Calculated properties

Crystal	Space group	System	experiment	Method	Remark	Result
orthorhombic BaSrSn2O4	Pmm2	-	-	LDA	-	hole effective mass (harmonic mean over directions) 1.535 m₀; excess enthalpy over a mechanical mixture of Pmmn SrSnO2 and Pmmn BaSnO2 15.43 meV/atom
Sr2PtZn2	C2/m	-	-	r2SCAN	-	NN Pt–Zn separation 2.58 Å; NN Sr–Zn separation 3.15 Å
Sc3Cu4Ge4	Immm	(015) surface	-	r2SCAN	-	WF 4.4 eV
tetragonal CO2	P42/mnm	started as P41212	-	r2SCAN	-	calculated energy band gap 7.2 eV
tetragonal LaYBC2	I4mm	-	-	HSE06	-	calculated energy band gap 0.0 eV
TaPd2Cu	I4/mmm	(100) surface, 3.8 Å film	-	rev-vdW-DF2	-	WF 5.1 eV
tetragonal Mo2RhPd	P4/mmm	-	-	r2SCAN	-	width of the hyperbolic region 0.00 eV; absorptive part ε_2 of the interband dielectric function averaged from 800 to 2500 nm 59
Cd2Mg4Se3S3	P1	-	-	M06-SX	-	calculated minimum direct band gap 3.230 eV
rhombohedral PtS2	R-3m	-	-	r2SCAN+rVV10	-	centroid of the Pt-projected phonon DOS 154 1/cm; centroid of the S-projected phonon DOS 299 1/cm
tetragonal BaMgAsF	P4/nmm	holes	-	r2SCAN with spin–orbit coupling	-	(PF/τ)_max (300 K) 10 ×10¹⁰ W/(m K² s); (PF/τ)_max (600 K) 23 ×10¹⁰ W/(m K² s); (PF/τ)_max (900 K) 38 ×10¹⁰ W/(m K² s)
orthorhombic ordered SnSe1.5S0.5	Fmm2	-	-	LDA	-	calculated energy band gap 0.0 eV
hexagonal Li2TaVS4	P-6m2	-	-	r2SCAN	-	Drude plasma energy ħΩ_p 0.42 eV; Fermi velocity v_F (rms) 1.13 ×10⁵ m/s; ρ·λ 359 ×10⁻¹⁶ Ω m²; lowest Drude plasma frequency 0.24 eV; largest intraband plasma frequency 0.48 eV; ρ × λ (best axis) 271 ×10⁻¹⁶ Ω m²
orthorhombic SrIrGa3	Cmcm	(110) surface plane	-	r2SCAN	-	WF 3.6 eV
orthorhombic (H3O)CdCl3	Pnma	-	-	r2SCAN+rVV10	-	energy separation between the two highest valence bands 0.00 eV
rhombohedral MnIn4SnS8	R3m	at 600 K	-	r2SCAN	-	phonon frequency below which 50% of the heat is carried 32 1/cm; phonon frequency below which 90% of the heat is carried 98 1/cm
orthorhombic La3BiO7	Cmcm	-	-	phonons at Γ and the response to a field (r2SCAN)	-	DC dielectric constant specified in the AMSET settings 21.9; effective polar-optical-phonon (POP) energy 54 meV
orthorhombic CaNi2GeN	Cmcm	-	-	r2SCAN	-	Drude plasma energy ħΩ_p 3.23 eV; Fermi velocity v_F (rms) 3.45 ×10⁵ m/s; ρ·λ 17.8 ×10⁻¹⁶ Ω m²; lowest Drude plasma frequency 2.90 eV; largest intraband plasma frequency 3.46 eV; ρ × λ (best axis) 15.9 ×10⁻¹⁶ Ω m²
orthorhombic K4SnTe2Se2	Pnma	-	-	r2SCAN+rVV10	-	formation energy -1.1 eV per atom
monoclinic Zn5O4	Pc	-	-	r2SCAN	-	calculated energy band gap 0.0 eV
La3Ti2N6	-	slab cut parallel to the (101) plane, about 8 Å thick (on the ordered crystal's own axes), with V for the outermost Ti	-	PBEsol	-	E_vac − E_CBM 3.4 eV
CaY	P4/nmm	-	-	r2SCAN	-	D_calc 2.82 g/cm3
Rb2Al2As2O7	P-3m1	-	-	r2SCAN shifted to the HSE06 gap	-	direct absorption onset at α = 1 μm⁻¹ 5.70 eV; calculated energy difference ΔE (absorption onset minus band gap) 0.04 eV; direct absorption onset at α = 10 μm⁻¹ 5.83 eV; α_dir(589 nm) 0.00 per μm; limiting efficiency of a 0.5-micrometre-thick solar cell based on the direct absorption spectrum 0.0 %
tetragonal V4Co5As5	I-4	-	-	HSE06	-	calculated energy band gap 1.6 eV
orthorhombic Tb2Ni2Al	Immm	-	-	r2SCAN	-	worst-axis resistivity scaling figure of merit ρ_0 × λ 23.9 ×10⁻¹⁶ Ω m²
orthorhombic PbGa2Br4	Cmmm	-	-	r2SCAN+rVV10 shifted to the HSE06 gap	-	zero-frequency electronic refractive index 2.34; ε_inf 5.49; index of refraction at 589 nm 2.59; long-wavelength birefringence 0.047; birefringence at a wavelength of 589 nm 0.065; direct absorption onset at α = 1 μm⁻¹ 2.00 eV
trigonal SrCa2Se3	P-3m1	at 300 K	-	r2SCAN+rVV10	-	κ_L ∥ a (within one 100 nm grain) 6.4 W/(m K); lattice thermal conductivity along the b axis within a single 100 nm grain 6.4 W/(m K); c-axis lattice thermal conductivity of a single 100 nm grain 5.9 W/(m K)
MgCl2 (0001)/CaZn2P2 (0001) junction	-	-	-	r2SCAN+rVV10 with HSE06 band edges	-	band offset VBM(MgCl2) − VBM(CaZn2P2) -4.40 eV; band offset CBM(MgCl2) − CBM(CaZn2P2) 1.10 eV
trigonal Ga6NP4As	P3m1	at 2.5 GPa	-	r2SCAN	-	unit cell dimension a 3.742 Å; lattice parameter c 18.45 Å; D_calc 4.684 g/cm3; average nearest-neighbour interatomic distance 2.248 Å; minimum first-shell distance around Ga 1.952 Å; distance from gallium to the furthest atom in its first coordination sphere 2.425 Å
ilmenite-type MgGeO3	R-3	-	MgGeO3 (Pbca): static permittivity 6.8 (polycrystal, microwave dielectric measurement)	PBEsol	-	static k value 11
tetragonal MnNiIrGa	I-4m2	-	-	r2SCAN	-	unscreened intraband plasma energy 2.88 eV; smallest eigenvalue of the unscreened plasma frequency tensor 2.53 eV; lowest volume plasmon energy E_p 16.74 eV; total solar absorptance of an opaque surface 40 %; light transmittance τ_v of a 10 nm layer 14 %; width of the hyperbolic region 0.00 eV
monoclinic Cu2HgSiTe3S	Cm	-	-	r2SCAN+rVV10	without LO-TO splitting	top zone-centre optical mode 453 1/cm
tetragonal Cu2AlBSe4	I-4	-	-	r2SCAN	-	hole Fröhlich coupling constant 0.35; Fröhlich coupling constant α_e 0.16